{"formula": "CaRh3B2", "sg": "P6/mmm", "xc": "r²SCAN", "vib. entropy (50 K) [J/(mol K)]": 8.4, "vib. entropy (100 K) [J/(mol K)]": 39.0, "vib. entropy (200 K) [J/(mol K)]": 99.0, "vib. entropy (298 K) [J/(mol K)]": 145.8, "vib. entropy (600 K) [J/(mol K)]": 241.2, "vib. entropy (1000 K) [J/(mol K)]": 315.0}
{"formula": "Cu7In3 in which nickel replaces 6 of 28 copper atoms", "xc": "r²SCAN", "excess volume relative to the pure elements [%]": -10.3, "enthalpy of formation from the elements [eV/atom]": -0.0628, "ΔE vs. competing phases [eV/atom]": 0.030}
{"formula": "NiSi", "sg": "Pmmn", "xc": "PBEsol+DMFT", "linear specific heat coefficient γ [mJ/(mol K²)]": 1.338, "measured": "NiSi (Pnma): Sommerfeld coefficient = 1.73 mJ/(mol K²)"}
{"formula": "Cr2(CN2)3", "sg": "R-3c", "xc": "r²SCAN", "vib. entropy (50 K) [J/(mol K)]": 6, "vib. entropy (100 K) [J/(mol K)]": 25, "vib. entropy (200 K) [J/(mol K)]": 87, "vib. entropy (298 K) [J/(mol K)]": 145, "vib. entropy (600 K) [J/(mol K)]": 283, "vib. entropy (1000 K) [J/(mol K)]": 404}